{"formula": "Hf5Ge3", "sg": "P6_3/mcm", "xc": "r2SCAN", "volume at 300 K [Å³/atom]": 19.11, "density at 300 K [g/cm³]": 12.06, "static bulk modulus [GPa]": 140, "bulk modulus at 0 K [GPa]": 139, "bulk modulus at 300 K [GPa]": 137, "heat capacity at constant pressure at 300 K [J/(mol K)]": 195.2}
{"formula": "TiRu3O8", "sg": "Immm", "xc": "r2SCAN", "volume at 300 K [Å³/atom]": 10.66, "density at 300 K [g/cm³]": 6.22, "static bulk modulus [GPa]": 253, "bulk modulus at 0 K [GPa]": 247, "bulk modulus at 300 K [GPa]": 245, "heat capacity at constant pressure at 300 K [J/(mol K)]": 226}
{"formula": "Ba4Hf3O10", "sg": "I4/mmm", "xc": "r2SCAN", "volume at 300 K [Å³/atom]": 15.61, "density at 300 K [g/cm³]": 7.79, "static bulk modulus [GPa]": 143, "bulk modulus at 0 K [GPa]": 140, "bulk modulus at 300 K [GPa]": 137, "heat capacity at constant pressure at 300 K [J/(mol K)]": 362}
{"formula": "ZrCuSiP", "sg": "P4/nmm", "xc": "r2SCAN", "volume at 300 K [Å³/atom]": 15.39, "density at 300 K [g/cm³]": 5.77, "static bulk modulus [GPa]": 144, "bulk modulus at 0 K [GPa]": 142, "bulk modulus at 300 K [GPa]": 139, "heat capacity at constant pressure at 300 K [J/(mol K)]": 91.2}
{"formula": "Lu3Ga5O12", "sg": "Ia-3d", "xc": "r2SCAN", "volume at 300 K [Å³/atom]": 11.39, "density at 300 K [g/cm³]": 7.77, "static bulk modulus [GPa]": 183, "bulk modulus at 0 K [GPa]": 178, "bulk modulus at 300 K [GPa]": 175, "heat capacity at constant pressure at 300 K [J/(mol K)]": 386}
{"formula": "rutile-type ruthenium(IV) oxide (RuO2)", "xc": "r2SCAN", "volume at 300 K [Å³/atom]": 10.57, "density at 300 K [g/cm³]": 6.97, "static bulk modulus [GPa]": 258, "bulk modulus at 0 K [GPa]": 252, "bulk modulus at 300 K [GPa]": 250, "heat capacity at constant pressure at 300 K [J/(mol K)]": 55.8, "expt.": "volume = 10.45 Å³/atom (diffraction), density = 7.05 g/cm³ (tetragonal, 298 K), bulk modulus = 270 GPa, heat capacity = 56.52 J/(mol K) (298 K)"}
{"formula": "zinc-blende GeSi", "xc": "r2SCAN", "volume at 300 K [Å³/atom]": 21.45, "density at 300 K [g/cm³]": 3.90, "static bulk modulus [GPa]": 84, "bulk modulus at 0 K [GPa]": 83, "bulk modulus at 300 K [GPa]": 82, "heat capacity at constant pressure at 300 K [J/(mol K)]": 43.0}
{"formula": "La4MnOSe6", "sg": "P63mc", "xc": "r2SCAN", "volume at 300 K [Å³/atom]": 25.06, "density at 300 K [g/cm³]": 6.08, "static bulk modulus [GPa]": 68, "bulk modulus at 0 K [GPa]": 67, "bulk modulus at 300 K [GPa]": 64, "heat capacity at constant pressure at 300 K [J/(mol K)]": 293, "expt.": "volume = 24.31 Å³/atom (diffraction)"}